{"formula": "rock-salt ScSe", "sg": "Fm-3m", "xc": "PET-OMAD-S (machine-learned potential)", "linear CTE α_avg (300 K) [ppm/°C]": 9.667, "Grüneisen parameter at 300 K": 1.397, "C_P(T = 300 K) [J/(mol K)]": 47.52, "S_298.15 [J/(mol K)]": 65.22}
{"formula": "ordered InSb0.75P0.25", "sg": "P-43m, No. 215", "xc": "PBEsol", "linear CTE α_avg (300 K) [ppm/°C]": 5.256, "Grüneisen parameter at 300 K": 0.602, "C_P(T = 300 K) [J/(mol K)]": 47.88, "S_298.15 [J/(mol K)]": 83.20}
{"formula": "Zn2TeSe", "sg": "P-4m2", "xc": "PET-OMAD-S (machine-learned potential)", "linear CTE α_avg (300 K) [ppm/°C]": 7.800, "Grüneisen parameter at 300 K": 0.817, "C_P(T = 300 K) [J/(mol K)]": 96.08, "S_298.15 [J/(mol K)]": 155.88}
{"formula": "Cu3Au-type Pt3Sn", "xc": "PET-OMAD-S (machine-learned potential)", "linear CTE α_avg (300 K) [ppm/°C]": 10.93, "Grüneisen parameter at 300 K": 2.673, "C_P(T = 300 K) [J/(mol K)]": 99.80, "S_298.15 [J/(mol K)]": 173.20}
{"formula": "B2 CoAl", "expt.": "standard entropy 54.4 J/(mol K) (cubic, 298 K)", "xc": "PBE", "linear CTE α_avg (300 K) [ppm/°C]": 9.840, "Grüneisen parameter at 300 K": 1.694, "C_P(T = 300 K) [J/(mol K)]": 44.46, "S_298.15 [J/(mol K)]": 43.84}
{"formula": "Na", "sg": "P63/mmc, No. 194", "expt.": "Na (Im-3m): linear thermal expansion coefficient 69 10⁻⁶/K (293 K), linear thermal expansion coefficient 71 10⁻⁶/K (298 K, CRC Handbook value), linear thermal expansion coefficient 70 10⁻⁶/K (273 to 323 K), standard entropy 51.4 J/(mol K) (298 K); Na (bcc, Im-3m): Grüneisen parameter 1.25, heat capacity 28.4 J/(mol K) (298 K)", "xc": "LDA", "remark": "doubtful", "linear CTE α_avg (300 K) [ppm/°C]": 53.70, "α_⊥c(300 K) [ppm/°C]": 42.74, "linear thermal expansion coefficient parallel to the c axis at 300 K [ppm/°C]": 75.60, "Grüneisen parameter at 300 K": 1.184, "C_P(T = 300 K) [J/(mol K)]": 26.24, "S_298.15 [J/(mol K)]": 47.20}
{"formula": "La1 Pb2 Sn1", "sg": "P4/mmm, No. 123", "xc": "PET-OMAD-S (machine-learned potential)", "linear CTE α_avg (300 K) [ppm/°C]": 22.85, "Grüneisen parameter at 300 K": 2.301, "C_P(T = 300 K) [J/(mol K)]": 103.44, "S_298.15 [J/(mol K)]": 216.96}
{"formula": "rock salt YS", "sg": "Fm-3m, No. 225", "xc": "PBEsol", "linear CTE α_avg (300 K) [ppm/°C]": 11.16, "Grüneisen parameter at 300 K": 1.853, "C_P(T = 300 K) [J/(mol K)]": 46.96, "S_298.15 [J/(mol K)]": 59.18}
{"formula": "Ga1 In1 Li2 Te4", "sg": "I-4, No. 82", "xc": "PET-OMAD-S (machine-learned potential)", "linear CTE α_avg (300 K) [ppm/°C]": 12.39, "Grüneisen parameter at 300 K": 0.785, "C_P(T = 300 K) [J/(mol K)]": 188.32, "S_298.15 [J/(mol K)]": 318.16}
{"formula": "Al3InSb4", "sg": "P-43m", "xc": "PBEsol", "linear CTE α_avg (300 K) [ppm/°C]": 4.269, "Grüneisen parameter at 300 K": 0.519, "C_P(T = 300 K) [J/(mol K)]": 185.68, "S_298.15 [J/(mol K)]": 288.08}
{"formula": "hexagonal MoP", "xc": "PBEsol", "linear CTE α_avg (300 K) [ppm/°C]": 5.167, "α_⊥c(300 K) [ppm/°C]": 5.275, "linear thermal expansion coefficient parallel to the c axis at 300 K [ppm/°C]": 4.953, "Grüneisen parameter at 300 K": 1.454, "C_P(T = 300 K) [J/(mol K)]": 42.72, "S_298.15 [J/(mol K)]": 40.98}
{"formula": "Mg4Se3S", "sg": "Pm-3m", "xc": "PBEsol", "linear CTE α_avg (300 K) [ppm/°C]": 17.41, "Grüneisen parameter at 300 K": 1.800, "C_P(T = 300 K) [J/(mol K)]": 191.84, "S_298.15 [J/(mol K)]": 251.68}
{"formula": "cubic LuH2", "xc": "PET-OMAD-S (machine-learned potential)", "linear CTE α_avg (300 K) [ppm/°C]": -0.214, "Grüneisen parameter at 300 K": -0.042, "C_P(T = 300 K) [J/(mol K)]": 30.72, "S_298.15 [J/(mol K)]": 39.87}
{"formula": "In3GaP4", "sg": "P-43m", "xc": "PET-OMAD-S (machine-learned potential)", "linear CTE α_avg (300 K) [ppm/°C]": 4.260, "Grüneisen parameter at 300 K": 0.554, "C_P(T = 300 K) [J/(mol K)]": 180.40, "S_298.15 [J/(mol K)]": 249.92}
{"formula": "rock salt RbF", "sg": "Fm-3m, No. 225", "case": "external pressure of 3 GPa", "expt.": "RbF (Fm-3m) at ambient pressure: linear thermal expansion coefficient 27.5 10⁻⁶/K (295 K), Grüneisen parameter 1.43, heat capacity 12.062 cal/(mol K) (298 K); RbF (rock-salt, Fm-3m) at ambient pressure: standard entropy 75.3 J/(mol K) (298 K)", "xc": "PBE", "linear CTE α_avg (300 K) [ppm/°C]": 22.02, "Grüneisen parameter at 300 K": 1.410, "C_P(T = 300 K) [J/(mol K)]": 49.06, "S_298.15 [J/(mol K)]": 76.36}
{"formula": "B2 N1 P1", "sg": "Cm, No. 8", "xc": "PET-OMAD-S (machine-learned potential)", "linear CTE α_avg (300 K) [ppm/°C]": 3.855, "Grüneisen parameter at 300 K": 1.007, "C_P(T = 300 K) [J/(mol K)]": 52.80, "S_298.15 [J/(mol K)]": 32.040}
{"formula": "rock salt ScN", "expt.": "linear thermal expansion coefficient 8.4 10⁻⁶/K (face-centred cubic, 293 to 1343 K), heat capacity 37 J/(mol K), standard entropy 29.7 J/(mol K) (298.15 K)", "xc": "PET-OMAD-S (machine-learned potential)", "linear CTE α_avg (300 K) [ppm/°C]": 7.841, "Grüneisen parameter at 300 K": 1.636, "C_P(T = 300 K) [J/(mol K)]": 37.82, "S_298.15 [J/(mol K)]": 29.62}
{"formula": "rock-salt CaO", "sg": "Fm-3m", "expt.": "linear thermal expansion coefficient 13 10⁻⁶/K (ceramic, 298 to 673 K, 96.3% dense), Grüneisen parameter 1.19, heat capacity 42.8 J/(mol K) (lime, 298 K), standard entropy 38.2 J/(mol K) (lime)", "xc": "PBEsol", "linear CTE α_avg (300 K) [ppm/°C]": 11.83, "Grüneisen parameter at 300 K": 1.601, "C_P(T = 300 K) [J/(mol K)]": 42.86, "S_298.15 [J/(mol K)]": 40.08}
{"formula": "Pd", "sg": "Fm-3m", "expt.": "linear thermal expansion coefficient 11.8 10⁻⁶/K (296 K, annealed), Grüneisen parameter 2.26, heat capacity 26 J/(mol K) (298.15 K, evaluated compilation), standard entropy 9.05 cal/(mol K) (298 K)", "xc": "PBE", "linear CTE α_avg (300 K) [ppm/°C]": 12.28, "Grüneisen parameter at 300 K": 2.258, "C_P(T = 300 K) [J/(mol K)]": 25.94, "S_298.15 [J/(mol K)]": 38.09}
{"formula": "B2 ScAu", "xc": "PBEsol", "linear CTE α_avg (300 K) [ppm/°C]": 13.88, "Grüneisen parameter at 300 K": 2.258, "C_P(T = 300 K) [J/(mol K)]": 50.56, "S_298.15 [J/(mol K)]": 93.84}
{"formula": "NaCl-type KH", "expt.": "linear thermal expansion coefficient 36 10⁻⁶/K (295 K, quoted from Handbook of Physical Quantities), heat capacity 37.91 J/(mol K) (B1, 298 K)", "xc": "PBEsol", "remark": "doubtful", "linear CTE α_avg (300 K) [ppm/°C]": 36.34, "Grüneisen parameter at 300 K": 1.136, "C_P(T = 300 K) [J/(mol K)]": 39.18, "S_298.15 [J/(mol K)]": 50.46}
{"formula": "face-centered cubic Zr", "expt.": "Zr (P63/mmc): Grüneisen parameter 0.83, heat capacity 25.2 J/(mol K) (273 to 373 K); Zr (hcp, P63/mmc): linear thermal expansion coefficient 5.85 10⁻⁶/K (293 K); Zr (hexagonal, P63/mmc): standard entropy 39 J/(mol K)", "xc": "PBEsol", "linear CTE α_avg (300 K) [ppm/°C]": 7.405, "Grüneisen parameter at 300 K": 1.131, "C_P(T = 300 K) [J/(mol K)]": 25.47, "S_298.15 [J/(mol K)]": 43.21}
{"formula": "Si", "expt.": "linear thermal expansion coefficient 2.6 10⁻⁶/K (substrate), Grüneisen parameter 0.466 (295 K, from compiled thermal expansion), heat capacity 19.9 J/(mol K) (300 K, listed as cv), standard entropy 19 J/(mol K) (diamond, 298 K)", "xc": "PBEsol", "linear CTE α_avg (300 K) [ppm/°C]": 2.406, "Grüneisen parameter at 300 K": 0.410, "C_P(T = 300 K) [J/(mol K)]": 19.99, "S_298.15 [J/(mol K)]": 19.57}
{"formula": "fcc Sr", "expt.": "linear thermal expansion coefficient 23 10⁻⁶/K, Grüneisen parameter 0.93, heat capacity 26 J/(mol K) (298 K), standard entropy 52 J/(mol K) (298 K)", "xc": "PBEsol", "linear CTE α_avg (300 K) [ppm/°C]": 22.77, "Grüneisen parameter at 300 K": 1.077, "C_P(T = 300 K) [J/(mol K)]": 25.23, "S_298.15 [J/(mol K)]": 52.90}